Simulation summary

Formula	Space group	System	Functional	Remark	Result	measured
TaRh2	Cmcm	-3.6% equibiaxial strain in (010)	AM05	-	density of states N(E) averaged over approximately EF ± 0.2 eV 0.718 states/eV per atom	-
ZnReF6	R-3	(11-20)-oriented surface, t_film = 10.3 Å	r2SCAN	-	highest spin moment of any atom 1.746 μB	-
CdHg2BeS4	Cm	-	MACE-MPA-0 (machine-learned potential)	without LO-TO splitting	top zone-centre optical mode 485 cm^-1	-
SrCuGaSi2	I-4m2	-	r2SCAN	-	nearest-neighbour Si–Si distance 2.39 angstrom; dNN(Cu–Si) 2.51 angstrom; dNN(Ga–Si) 2.51 angstrom; dNN(Sr–Si) 3.26 angstrom	-
corundum (alumina)	-	Ca atom occupying an Al lattice site next to the Cu interstitial	HSE06	-	net magnetic moment of the defect with charge +2 2 μB; net magnetic moment of the defect with charge +1 1 μB; net magnetic moment of the defect with charge 0 0 μB	-
LaZnAl	Pnma	-	r2SCAN	-	absorption cross section per particle volume (C_abs/V) for a small sphere immersed in water, 400 to 700 nm 13 μm²/μm³; absorption cross section per particle volume (C_abs/V) for a small sphere immersed in water, 700 to 1350 nm 4.0 μm²/μm³	-
SiGe(110) grown on CaZrO3(100)	-	-	r2SCAN+rVV10 with HSE06 band edges	-	valence band offset (film relative to the substrate) 4.13 eV; conduction band offset (film relative to the substrate) -0.50 eV	-
Sc4RhBi	P21/m	-	r2SCAN	-	average Bader charge of Sc 1.16 e; average Bader charge of Rh -2.72 e; average Bader charge of Bi -1.92 e	-
Y3AlO6	Cmc21	Zr atom occupying an Y lattice site, 4a site, fractional coordinates 0, 0.1, 0, growth limit where the defect forms most readily	r2SCAN with HSE06 band edges	further charges may be stable	defect formation energy ΔHD,q (q = +1, EF = EV) -3.68 eV	-
KCa2YBr8	P2/m	-	r2SCAN+rVV10	-	energy separation between the two highest valence bands 0.09 eV	-
LiMnO2	Pmmn	-	r2SCAN+U	-	volume 9.2 Å³/atom	volume 9.24 Å³/atom (diffraction)
Mn6CoRu5	Immm	-	r2SCAN with spin–orbit coupling	-	spin-only saturation magnetization μ₀M_s 1.46 T	-
ScHfZn2	Fm-3m	(110)-oriented surface, t_film = 6.9 Å	LDA	-	density of states N(E) averaged over approximately EF ± 0.2 eV 1.044 states/eV per atom	-
RbCuSe4	P212121	-	r2SCAN	-	shear modulus 11 GPa; modulus of elasticity in tension 26 GPa	-
amorphous InGaZnOx (In:Ga:Zn = 40:32:28)	-	-	r2SCAN+rVV10	a learned potential made the glass	gravimetric density 6.146 g/cm^3; modulus of elasticity in tension 106.861 GPa; average number of nearest neighbors per cation 4.928; mean bond length 2.044 angstrom; E_form -1.804 eV/atom	-
barium titanate (BaTiO3)	C2221	O vacancy, 4b site (0, 0.52, 0.25), under growth conditions most favorable to the defect	r2SCAN with HSE06 band edges	further charges may be stable	defect formation energy ΔHD,q (q = +2, EF = EV) -6.94 eV; defect formation energy ΔHD,q (q = +1, EF = EV) -3.35 eV; defect formation energy ΔHD,q (q = 0, EF = EV) 0.26 eV	-